Within r2SCAN+rVV10, monoclinic CrHfSe₄ (space group C2/m, No. 12) is found to have a saturation magnetization of 0.20 T and a spin polarization of the density of states at the Fermi level of 52 %.
hexagonal TiS (space group P-6m2, No. 187) was studied in PET-OMat-S (machine-learned potential), where its atomic volume equals 14.9 Å^3/atom. Experimentally, TiS (R-3m) has a volume of 14.86 Å³/atom (diffraction).
Within HSE06, monoclinic Ga₆Sb₃Se₂S (space group C2/m, No. 12) (remark: doubtful: the cell and its end members may not have kept one structure) is found to have an alloy formation enthalpy from the R-3m parent compounds Ga₂SbSe and Ga₂SbS of 1.131 meV/atom.
tetragonal CaLaPd₅Ga₂ (space group P4/mmm, No. 123) was studied in r2SCAN, where its computed bandgap equals 0.00 eV.